Computed values

Compound & Space group & System & Theory & Remark & Result & expt. \\
\hline
Sr3Sb4 & Fdd2 & - & r2SCAN+rVV10 & - & first-order pressure coefficient of the electronic gap -56.4 meV/GPa; calculated dE_g/d ln V 1.93 eV; calculated hydrostatic deformation potential of the lowest direct gap (dE/d ln V) 2.25 eV; K 34.3 GPa & - \\
1T-SiTe2 & P-3m1 & - & PBEsol + SOC & - & electron–phonon mass-enhancement parameter λ 0.78; proportion of the total e-ph coupling strength λ carried by the three lowest-lying branches 62 %; Tc 3.1 K; Tc^aniso 3.2 K; superconducting transition temperature from the McMillan formula 3.5 K; critical temperature Tc estimated with the Allen–Dynes equation 3.7 K & - \\
C12H20CoN2O12 & C2/m, monoclinic & at 1 GPa & DFT-HSE06 & - & magnetization M 0.06 μ_B/atom & - \\
CrSe2 & Pa-3, cubic & - & DFT-r2SCAN & - & volume per atom 19.1 Å³ per atom & - \\
Ti4SnPN2 & P-6m2, hexagonal & zirconium-on-titanium substitution (site 2 of 2), 1 in 16 & DFT-r2SCAN & - & a-axis lattice constant 3.153 Å; c 12.49 Å; avg. dopant–NN distance (3 neighbors) 2.223 Å; atomic volume change ΔΩ/Ω0 1.499 % & - \\
Sc3CoSn & P63/mmc, hexagonal & - & DFT-r2SCAN & - & d ln μ/d ln V of the magnetic moment μ 3.48; K 69.6 GPa & - \\
In3AsSb2 & P3m1, trigonal & on the lattice of In3PSb2 & PET-MAD-S 1.6 (machine-learned potential) & - & lowest optical phonon frequency at Γ (imaginary shown as negative) 32.36 1/cm & - \\
Zr4InSiC2 & P-6m2 & - & TM & doubtful: it includes the strain energy of another functional's geometry & ΔEf -0.85 eV/atom & - \\
FePtSb4 & P2/m, monoclinic & - & DFT-r2SCAN & - & maximum integrated spin magnetization within an atomic sphere 1.58 μB & - \\
HfPd2Pt & Cmcm, orthorhombic & - & DFT-r2SCAN & - & volume per atom 15.9 Å³ per atom & - \\
MoSi2-type Ti2Pd & I4/mmm, tetragonal & +1.5% biaxial strain in the (110) plane & DFT (LDA) & without LO-TO splitting & maximum zone-center phonon frequency (no LO-TO splitting) 319 1/cm & - \\
Ga5N2As3 & R3m, rhombohedral & at 6 GPa & DFT-r2SCAN & - & lowest optical phonon frequency at Γ (imaginary shown as negative) 45.64 1/cm & - \\
Zr3Ge & P42/n & (110) surface, slab: large & DFT-r2SCAN & - & H adsorption energy (r2SCAN) -0.99 eV & - \\
D03 Fe3Ge & - & - & DFT-r2SCAN & - & magnetization M 1.69 μ_B/atom & saturation moment per atom = 1.323 μB (saturation magnetisation) \\
ordered CuIn0.5Al0.5S2 & I-4, tetragonal & holes & r2SCAN + SOC & The undoped crystal's own electrons and holes change the coefficient by 10 μV/K or more up to 10¹⁸ per cm³ at 900 K, and the second set's often at heavier doping and lower temperature too. Those values hang on the gap, and on giving electrons and holes the same relaxation time. r2SCAN usually makes a gap too narrow. HSE06 gives these bands a gap of 2.06 eV & highest power factor normalised by the relaxation time at 300 K 20 ×10¹⁰ W/(m K² s); highest power factor normalised by the relaxation time at 600 K 44 ×10¹⁰ W/(m K² s); highest power factor normalised by the relaxation time at 900 K 56 ×10¹⁰ W/(m K² s) & - \\
YNiGa4 & Cmcm, orthorhombic & - & DFT-r2SCAN & - & electron occupation of the 4d subshell per yttrium atom 2.2; yttrium 4d band centre (filled states only, Fermi level at zero) -2.88 eV; electron occupation of the 3d subshell per nickel atom 8.9; nickel 3d band centre (filled states only, Fermi level at zero) -2.43 eV; electron occupation of the 4s subshell per gallium atom 1.1; gallium 4s band centre (filled states only, Fermi level at zero) -6.65 eV & - \\